DFT results

1. BaV₂O₆ (barium metavanadate) (space group C222): r2SCAN highest mode slope 3.8 cm-1/GPa, highest mode Gruneisen parameter 0.21, least Gruneisen parameter of modes from 50 cm-1 -2.1, bulk modulus 56 GPa [observed: bulk modulus 50 GPa (powder X-ray diffraction in a diamond anvil cell below 4 GPa)]
2. Sc₆InP₂Se₃ (space group C2/m): r2SCAN resistivity times mean free path along worst axis 34.6 ×10⁻¹⁶ Ω m²
3. Cs₃Cr₂I₉ (space group R-3c): HSE06 calculated band gap 1.88 eV
4. dry ice (carbon dioxide): r2SCAN+rVV10 shifted to the HSE06 gap onset of direct absorption at 10 per μm 9.89 eV, direct absorption at 589 nm 0.00 per μm, efficiency of an ideal solar cell 0.5 μm thick by direct absorption 0.0 %
5. HfV₂MoO₁₀ (space group Pc): r2SCAN+rVV10 volume 16.0 Å³ per atom
6. Sr2AuAl (space group R3m): r2SCAN+rVV10 states at Fermi level with spin-orbit coupling 0.61 per eV per atom
7. K₂TlAcO₄ (space group P2/m): r2SCAN electron mass (along b) 0.32 m_e, electron mass (at 2° from a) 0.33 m_e, electron mass (at 2° from the normal to the ab plane) 0.46 m_e
8. ZrAu₄ (space group I4/m): r2SCAN interband ε2 (3 eV) 15, interband ε2 (5 eV) 11
9. Gd₂Zr₂O₇ (gadolinium zirconate) (space group P2₁/c): r2SCAN volume 13.8 Å³ per atom
10. Ba₆Ca₃Pb₃Cu₆Sn₆Sb₂S₃₂ (space group R3), temperature: 300: Boltzmann equation in PET-MAD, on a structure that the potential relaxed and DFT didn't mean lattice thermal conductivity at 300 K by the Boltzmann equation in a learned potential 0.34 W/(m K), lattice thermal conductivity in its best direction at 300 K by the Boltzmann equation in a learned potential 0.34 W/(m K), lattice thermal conductivity in its worst direction at 300 K by the Boltzmann equation in a learned potential 0.33 W/(m K), ratio of the best direction's lattice thermal conductivity to the worst's at 300 K by the Boltzmann equation in a learned potential 1.03, mean lattice thermal conductivity with one isotope of each element at 300 K by the Boltzmann equation in a learned potential 0.34 W/(m K), mean width of the phonons, as a share of their frequency, at 300 K by the Boltzmann equation in a learned potential 7.38 %
11. Y₇IrS₅ (space group Cmc2₁): r2SCAN energy of formation -1.92 eV per atom
12. Re4Si7 (space group Cm): r2SCAN energy of formation -0.35 eV per atom
13. TlCdBiCl₆ (space group P312): LDA volume 29.0 Å³ per atom
14. NaAgTlGaPo₄ (space group I-4): HSE06 with spin-orbit coupling inversion energy by HSE06 (negative if inverted) -0.68 eV
15. FeSb₃(PO₄)₄ (space group Pm): r2SCAN+U volume 13.4 Å³ per atom
16. chalcopyrite CdGeP2 (space group I-42d), -1.5% uniaxial strain along [001]: HSE06 lowest optical phonon at the zone centre (negative if imaginary) 66.34 cm⁻¹